DFT results

With r2SCAN, we obtain for Ti2Ni-type Hf₂Rh a distance to the convex hull of 0.0 meV atom⁻¹, a cohesive energy of the solid of 6.69 eV atom⁻¹, a density of states at the Fermi level of 0.81 per eV per atom, a band value of the electronic specific heat coefficient of 5.70 mJ/(mol K²), a crystallographic density Dx of 13.12 g cm⁻³ and a SOC-corrected formation energy of -0.645 eV atom⁻¹. As measured, Hf2Rh (Fd-3m) has a Sommerfeld coefficient of 8.16 mJ/(mol K²) (Ti2Ni type, as-cast, low-temperature specific heat) and a formation enthalpy of -201 kJ/mol.
With r2SCAN, we obtain for Mg₂TiPd₃ in No. 123 a distance to the convex hull of 9 meV atom⁻¹, a cohesive energy of the solid of 4.05 eV atom⁻¹, a density of states at the Fermi level of 0.70 per eV per atom, a band value of the electronic specific heat coefficient of 9.96 mJ/(mol K²) and a crystallographic density Dx of 7.23 g cm⁻³.
Calculations on V₄Rh₃Ir₂ in No. 12 with r2SCAN yield a distance to the convex hull of 71 meV atom⁻¹, a cohesive energy of the solid of 5.92 eV atom⁻¹, a density of states at the Fermi level of 0.78 per eV per atom, a band value of the electronic specific heat coefficient of 16.56 mJ/(mol K²), a crystallographic density Dx of 12.14 g cm⁻³ and a SOC-corrected formation energy of -0.446 eV atom⁻¹.
With r2SCAN, we obtain for Ta₃Al₃C in No. 227 a distance to the convex hull of 49 meV atom⁻¹, a cohesive energy of the solid of 6.50 eV atom⁻¹, a density of states at the Fermi level of 0.39 per eV per atom, a band value of the electronic specific heat coefficient of 6.51 mJ/(mol K²), a crystallographic density Dx of 10.45 g cm⁻³ and a SOC-corrected formation energy of -0.463 eV atom⁻¹.
Calculations on Na3MnCr2Se6 in C2/m with r2SCAN yield a distance to the convex hull of 9 meV atom⁻¹, a cohesive energy of the solid of 3.45 eV atom⁻¹, a density of states at the Fermi level of 0.28 per eV per atom, a band value of the electronic specific heat coefficient of 8.0 mJ/(mol K²) and a crystallographic density Dx of 4.63 g cm⁻³.
Calculations on LaIrPtAl₅ in No. 44 with r2SCAN yield a distance to the convex hull of 33 meV atom⁻¹, a cohesive energy of the solid of 5.26 eV atom⁻¹, a density of states at the Fermi level of 0.31 per eV per atom, a band value of the electronic specific heat coefficient of 5.84 mJ/(mol K²), a crystallographic density Dx of 7.36 g cm⁻³ and a SOC-corrected formation energy of -0.915 eV atom⁻¹.
With r2SCAN, we obtain for Pd₈CuZn₂ in No. 12 a distance to the convex hull of 22 meV atom⁻¹, a cohesive energy of the solid of 3.87 eV atom⁻¹, a density of states at the Fermi level of 0.73 per eV per atom, a band value of the electronic specific heat coefficient of 18.9 mJ/(mol K²) and a crystallographic density Dx of 11.01 g cm⁻³.
With r2SCAN, we obtain for Zr₄NiN₂ in No. 63 a distance to the convex hull of 2 meV atom⁻¹, a cohesive energy of the solid of 6.59 eV atom⁻¹, a density of states at the Fermi level of 0.59 per eV per atom, a band value of the electronic specific heat coefficient of 9.66 mJ/(mol K²) and a crystallographic density Dx of 7.12 g cm⁻³.
With r2SCAN, we obtain for Au₂AgSb in No. 47 a distance to the convex hull of 71 meV atom⁻¹, a cohesive energy of the solid of 3.06 eV atom⁻¹, a density of states at the Fermi level of 0.35 per eV per atom, a band value of the electronic specific heat coefficient of 3.32 mJ/(mol K²), a crystallographic density Dx of 12.56 g cm⁻³ and a SOC-corrected formation energy of 0.012 eV atom⁻¹.
Calculations on NiIr₂Zn₈ in No. 71 with r2SCAN yield a distance to the convex hull of 66 meV atom⁻¹, a cohesive energy of the solid of 2.98 eV atom⁻¹, a density of states at the Fermi level of 0.29 per eV per atom, a band value of the electronic specific heat coefficient of 7.5 mJ/(mol K²), a crystallographic density Dx of 10.54 g cm⁻³ and a SOC-corrected formation energy of -0.186 eV atom⁻¹.
Calculations on Ni₃Au₄ in No. 139 with r2SCAN yield a distance to the convex hull of 87 meV atom⁻¹, a cohesive energy of the solid of 3.86 eV atom⁻¹, a density of states at the Fermi level of 0.73 per eV per atom, a band value of the electronic specific heat coefficient of 12.04 mJ/(mol K²), a crystallographic density Dx of 15.74 g cm⁻³ and a SOC-corrected formation energy of 0.074 eV atom⁻¹.
With r2SCAN, we obtain for Sc₂Ti₄Ni₃N₃ in No. 15 a distance to the convex hull of 102 meV atom⁻¹, a cohesive energy of the solid of 5.78 eV atom⁻¹, a density of states at the Fermi level of 0.60 per eV per atom, a band value of the electronic specific heat coefficient of 17.0 mJ/(mol K²) and a crystallographic density Dx of 5.61 g cm⁻³.
With r2SCAN, we obtain for FeCo in No. 12 a distance to the convex hull of 71 meV atom⁻¹, a cohesive energy of the solid of 4.84 eV atom⁻¹, a density of states at the Fermi level of 0.49 per eV per atom, a band value of the electronic specific heat coefficient of 2.32 mJ/(mol K²) and a crystallographic density Dx of 8.38 g cm⁻³. Experimentally, FeCo (wairauite, Pm-3m) has a density of 8.2 g/cm³.
With r²SCAN+rVV10, we obtain for Rb₄LiCe₃Te₈ in No. 166 a distance to the convex hull of 75 meV atom⁻¹, a cohesive energy of the solid of 3.80 eV atom⁻¹, a density of states at the Fermi level of 0.70 per eV per atom, a band value of the electronic specific heat coefficient of 26.4 mJ/(mol K²), a crystallographic density Dx of 4.90 g cm⁻³ and a SOC-corrected formation energy of -1.421 eV atom⁻¹.
Calculations on Y₆BiAs₂Se₃ in No. 12 with r²SCAN+rVV10 yield a distance to the convex hull of 30 meV atom⁻¹, a cohesive energy of the solid of 5.41 eV atom⁻¹, a density of states at the Fermi level of 0.34 per eV per atom, a band value of the electronic specific heat coefficient of 9.7 mJ/(mol K²), a crystallographic density Dx of 6.20 g cm⁻³ and a SOC-corrected formation energy of -1.839 eV atom⁻¹.
With r2SCAN, we obtain for La₂CoNi₃Si₄ in No. 115 a distance to the convex hull of 0.0 meV atom⁻¹, a cohesive energy of the solid of 5.27 eV atom⁻¹, a density of states at the Fermi level of 0.56 per eV per atom, a band value of the electronic specific heat coefficient of 13.1 mJ/(mol K²) and a crystallographic density Dx of 6.37 g cm⁻³.
With r2SCAN, we obtain for CaZnAs₂ in No. 129 a distance to the convex hull of 61 meV atom⁻¹, a cohesive energy of the solid of 3.10 eV atom⁻¹, a density of states at the Fermi level of 0.17 per eV per atom, a band value of the electronic specific heat coefficient of 1.60 mJ/(mol K²) and a crystallographic density Dx of 5.07 g cm⁻³.
Calculations on Sc₃Mo₂Ge₄ in No. 62 with r2SCAN yield a distance to the convex hull of 44 meV atom⁻¹, a cohesive energy of the solid of 4.96 eV atom⁻¹, a density of states at the Fermi level of 0.59 per eV per atom, a band value of the electronic specific heat coefficient of 12.60 mJ/(mol K²) and a crystallographic density Dx of 6.59 g cm⁻³.
With r2SCAN, we obtain for ScHfZnGa in No. 99 a distance to the convex hull of 82 meV atom⁻¹, a cohesive energy of the solid of 4.11 eV atom⁻¹, a density of states at the Fermi level of 0.25 per eV per atom, a band value of the electronic specific heat coefficient of 2.36 mJ/(mol K²), a crystallographic density Dx of 8.24 g cm⁻³ and a SOC-corrected formation energy of -0.431 eV atom⁻¹.
Calculations on Sc₈Ru₂Au in No. 44 with r2SCAN yield a distance to the convex hull of 23 meV atom⁻¹, a cohesive energy of the solid of 4.84 eV atom⁻¹, a density of states at the Fermi level of 0.71 per eV per atom, a band value of the electronic specific heat coefficient of 18.5 mJ/(mol K²), a crystallographic density Dx of 5.58 g cm⁻³ and a SOC-corrected formation energy of -0.467 eV atom⁻¹.
With r2SCAN, we obtain for HfRh₅Zn₂ in No. 139 a distance to the convex hull of 18 meV atom⁻¹, a cohesive energy of the solid of 5.15 eV atom⁻¹, a density of states at the Fermi level of 0.45 per eV per atom, a band value of the electronic specific heat coefficient of 8.56 mJ/(mol K²), a crystallographic density Dx of 12.04 g cm⁻³ and a SOC-corrected formation energy of -0.589 eV atom⁻¹.
With r2SCAN, we obtain for BaRh₂SnAs in No. 107 a distance to the convex hull of 0.0 meV atom⁻¹, a cohesive energy of the solid of 4.62 eV atom⁻¹, a density of states at the Fermi level of 0.43 per eV per atom, a band value of the electronic specific heat coefficient of 5.15 mJ/(mol K²), a crystallographic density Dx of 7.61 g cm⁻³ and a SOC-corrected formation energy of -0.810 eV atom⁻¹.
Calculations on Ac₂AgAu₃ in No. 25 with r2SCAN yield a distance to the convex hull of 0.0 meV atom⁻¹, a cohesive energy of the solid of 4.15 eV atom⁻¹, a density of states at the Fermi level of 0.55 per eV per atom, a band value of the electronic specific heat coefficient of 7.86 mJ/(mol K²), a crystallographic density Dx of 12.03 g cm⁻³ and a SOC-corrected formation energy of -0.795 eV atom⁻¹.
Calculations on Hf₃Ga₃Al₂ in No. 63 with r2SCAN yield a distance to the convex hull of 29 meV atom⁻¹, a cohesive energy of the solid of 4.87 eV atom⁻¹, a density of states at the Fermi level of 0.31 per eV per atom, a band value of the electronic specific heat coefficient of 5.76 mJ/(mol K²), a crystallographic density Dx of 9.46 g cm⁻³ and a SOC-corrected formation energy of -0.519 eV atom⁻¹.
With r2SCAN, we obtain for HfNbAs₂Te₂ in No. 44 a distance to the convex hull of 91 meV atom⁻¹, a cohesive energy of the solid of 4.56 eV atom⁻¹, a density of states at the Fermi level of 0.38 per eV per atom, a band value of the electronic specific heat coefficient of 5.28 mJ/(mol K²), a crystallographic density Dx of 8.45 g cm⁻³ and a SOC-corrected formation energy of -0.706 eV atom⁻¹.
With r²SCAN+rVV10, we obtain for FrYbSe₂ in No. 166 a distance to the convex hull of 2 meV atom⁻¹, a density of states at the Fermi level of 0.71 per eV per atom, a band value of the electronic specific heat coefficient of 6.72 mJ/(mol K²), a crystallographic density Dx of 7.12 g cm⁻³ and a SOC-corrected formation energy of -1.790 eV atom⁻¹.
Calculations on Pt₃Ge₂ in No. 63 with r2SCAN yield a distance to the convex hull of 10 meV atom⁻¹, a cohesive energy of the solid of 5.40 eV atom⁻¹, a density of states at the Fermi level of 0.36 per eV per atom, a band value of the electronic specific heat coefficient of 4.20 mJ/(mol K²), a crystallographic density Dx of 14.99 g cm⁻³ and a SOC-corrected formation energy of -0.396 eV atom⁻¹.
Calculations on MgCo₄Si₆ in No. 121 with r2SCAN yield a distance to the convex hull of 81 meV atom⁻¹, a cohesive energy of the solid of 4.75 eV atom⁻¹, a density of states at the Fermi level of 0.18 per eV per atom, a band value of the electronic specific heat coefficient of 4.7 mJ/(mol K²) and a crystallographic density Dx of 4.95 g cm⁻³.
With r2SCAN, we obtain for Hf2NbZn in P4/mmm a distance to the convex hull of 70 meV atom⁻¹, a cohesive energy of the solid of 5.24 eV atom⁻¹, a density of states at the Fermi level of 1.06 per eV per atom, a band value of the electronic specific heat coefficient of 9.96 mJ/(mol K²), a crystallographic density Dx of 11.29 g cm⁻³ and a SOC-corrected formation energy of -0.085 eV atom⁻¹.
With r2SCAN, we obtain for Y₃ZrZn₂ in No. 123 a distance to the convex hull of 69 meV atom⁻¹, a cohesive energy of the solid of 3.70 eV atom⁻¹, a density of states at the Fermi level of 0.92 per eV per atom, a band value of the electronic specific heat coefficient of 12.96 mJ/(mol K²) and a crystallographic density Dx of 5.53 g cm⁻³.
With r2SCAN, we obtain for ThPa2Fe in Cmcm a distance to the convex hull of 3 meV atom⁻¹, a cohesive energy of the solid of 5.86 eV atom⁻¹, a density of states at the Fermi level of 1.18 per eV per atom, a band value of the electronic specific heat coefficient of 11.12 mJ/(mol K²), a crystallographic density Dx of 13.5 g cm⁻³ and a SOC-corrected formation energy of -0.037 eV atom⁻¹.
Calculations on Rb₃Sc₂PaS₆ in No. 12 with r²SCAN+rVV10 yield a distance to the convex hull of 29 meV atom⁻¹, a cohesive energy of the solid of 4.93 eV atom⁻¹, a density of states at the Fermi level of 0.45 per eV per atom, a band value of the electronic specific heat coefficient of 12.8 mJ/(mol K²), a crystallographic density Dx of 4.23 g cm⁻³ and a SOC-corrected formation energy of -1.908 eV atom⁻¹.